How well do first-principles methods describe zinc-blende GaSb (F-43m)?

Thermal expansion at 300 K. Experiment gives 6.02 10⁻⁶/K (zincblende, 300 K), 6.9 10⁻⁶/K (zincblende, 300 K), 6.7 10⁻⁶/K (300 K) and 6.1 10⁻⁶/K (cubic, single crystal, 300 K). Calculations give 6.4 10⁻⁶/K with r2SCAN+rVV10, quasi-harmonic to first order, 6.739 10⁻⁶/K with r²SCAN, 6.448 10⁻⁶/K with GGA-PBEsol, 6.707 10⁻⁶/K with PET-OMAD-S (machine-learned potential) and 6.4 10⁻⁶/K with r2SCAN+rVV10.

Heat capacity at 300 K. Measurements give 47.61 J/(mol K) (heat capacity), 47.8 J/(mol K) (heat capacity, cubic, 300 K), 48.5 J/(mol K) (heat capacity, 298.15 K) and 11.6 cal/(mol K) (heat capacity, 298 K, calorimetry). Calculations give 47.6 J/(K mol GaSb) with r2SCAN+rVV10, 47.8 J/(K mol GaSb) with GGA-PBEsol, 47.74 J/(K mol GaSb) with r²SCAN, 47.6 J/(K mol GaSb) with r2SCAN+rVV10, quasi-harmonic to first order, at constant pressure, with the electrons' part, if any and 47.88 J/(K mol GaSb) with PET-OMAD-S (machine-learned potential).

Poisson's ratio. Measurements give 0.3 (sphalerite). Calculations give 0.228 with r2SCANh, 0.297 with MACE-MPA-0+D3(BJ) (machine-learned potential), 0.249 with MS2, 0.24 with PW91, 0.243 with vdW-DF3-opt2, 0.236 with HSEsol, 0.28 with MACE-MPA-0 (machine-learned potential), 0.238 with GGA-PBE, 0.236 with rev-vdW-DF2, 0.228 with PBE0, 0.239 with PBE+D3, 0.236 with AM05, 0.245 with r²SCAN and 0.225 with HSE.

Highest zone-center phonon (calculated without LO-TO splitting). Measurements give 225.6 cm⁻¹ (zinc blende, Raman scattering) and 226 cm⁻¹ (by Raman scattering, on a bulk sample). Calculations give 225.2 cm⁻¹ with r2SCAN+D3(BJ), 236.5 cm⁻¹ with LAK, 228.3 cm⁻¹ with DFT-LDA, 227 cm⁻¹ with r2SCANh, 226 cm⁻¹ with OFR2, 212 cm⁻¹ with rev-vdW-DF2, 228 cm⁻¹ with PBE0, 220.1 cm⁻¹ with GGA-PBEsol, 223.4 cm⁻¹ with r²SCAN, 226.6 cm⁻¹ with PET-MAD-S 1.6+D3(BJ) (machine-learned potential), 122.2 cm⁻¹ with CHGNet 0.3.0+D3(BJ) (machine-learned potential), 226 cm⁻¹ with HSE, 220 cm⁻¹ with PBEsol, harmonic, on the crystal relaxed again in that and 212 cm⁻¹ with PET-OMat, harmonic, on a structure that the potential relaxed and DFT didn't.

LO phonon. In the lab it is 7.19 THz, or 240 cm⁻¹ (cubic), 28.7 meV, or 231 cm⁻¹ (zincblende) and 28.8 meV, or 232 cm⁻¹ (zincblende, 300 K). Calculations give 241 cm⁻¹ with HSEsol, 247 cm⁻¹ with HSE06+D3, 235 cm⁻¹ with HSE, 236 cm⁻¹ with r2SCAN+D3, 235 cm⁻¹ with r2SCAN+rVV10, 232 cm⁻¹ with r²SCAN and 235 cm⁻¹ with r2SCAN+D4.

Melting point. In the lab it is 725 °C, or 998 K, 985 K and 705 °C, or 978 K. Calculations give 1083 K with r²SCAN.